Simulation summary

Q: What does DFT (r2SCAN) give for SrPtTeO6 (P312) (-4.5% biaxial strain in the (0001) plane)?
A: The lowest ω_opt(Γ) (< 0 if imaginary) is 124.1 cm^-1, the direction-averaged optical dielectric constant is 3.892, the directionally averaged long-wavelength refractive index is 1.973 and the optical anisotropy Δn (n_e − n_o) is -0.303.

Task: estimate the DFT-PBEsol result for Nb₄InC₂O (P6̄m2).
Answer: lowest ω_opt(Γ) (< 0 if imaginary) 62.38 cm^-1, 300 K lattice-scattering resistivity in the basal plane 26.32 micro-ohm cm, c-axis electron-phonon resistivity at 300 K 148.9 micro-ohm cm, electron-phonon coupling constant λ 0.678 and electronic mean free path ℓ at 300 K 3.815 nm

Task: estimate the DFT (r2SCAN) result for Li2O (Fm-3m) (+3% uniaxial strain along [001]).
Answer: lowest ω_opt(Γ) (< 0 if imaginary) 437.0 cm^-1, direction-averaged optical dielectric constant 2.742, directionally averaged long-wavelength refractive index 1.656 and optical anisotropy Δn (n_e − n_o) -0.002
Measurements on unstrained Li2O (Fm-3m) find an electronic permittivity of 2.68 (infrared reflectivity). Measurements on unstrained Li2O (cubic, Fm-3m) find a refractive index of 1.644 (at 589 nm, 298 K).

Task: estimate the hybrid DFT (HSE06) result for InAl₅As₃Sb₃ (P3m1) (ε_biax = -0.5% in the (112̄0) plane).
Answer: lowest ω_opt(Γ) (< 0 if imaginary) 34.88 cm^-1

Q: What does hybrid DFT (HSE06) give for TiIn₃ (I4/mmm)?
A: The lowest ω_opt(Γ) (< 0 if imaginary) is 79.28 cm^-1.

Task: estimate the DFT-PBEsol result for In₂TeS (Pmn2₁) (uniaxially strained by +1% along [001]) (remark: doubtful: it relaxed to a cell whose proportions differ from the given one's by over 8%).
Answer: lowest ω_opt(Γ) (< 0 if imaginary) 32.95 cm^-1, direction-averaged optical dielectric constant 15.39 and directionally averaged long-wavelength refractive index 3.923

Task: estimate the DFT (LDA) result for PdIn (Pm-3m) (+2% biaxial strain in the (111) plane, other dimensions held).
Answer: lowest ω_opt(Γ) (< 0 if imaginary) 126.7 cm^-1

Q: What does DFT (r2SCAN) give for SrYO₄ (Cm) (remark: doubtful: a missing or small moment may come from starting with too little spin, or none)?
A: The lowest ω_opt(Γ) (< 0 if imaginary) is 101.1 cm^-1.

Task: estimate the PET-OMat-S (machine-learned potential) result for CsPdBr₃ (C2/m).
Answer: lowest ω_opt(Γ) (< 0 if imaginary) 18.20 cm^-1

Q: What does MACE-MPA-0 (machine-learned potential) give for InGa₂BSb₄ (Pm)?
A: The lowest ω_opt(Γ) (< 0 if imaginary) is 35.61 cm^-1.

Task: estimate the PET-MAD-S 1.6 (machine-learned potential) result for CsCl-type LiPd (+3% equibiaxial strain in (111), other strain components zero).
Answer: lowest ω_opt(Γ) (< 0 if imaginary) 338.9 cm^-1

Q: What does hybrid DFT (HSE06) give for Cs₄Sn₃PbSb₄ (P3m1)?
A: The lowest ω_opt(Γ) (< 0 if imaginary) is 33.74 cm^-1.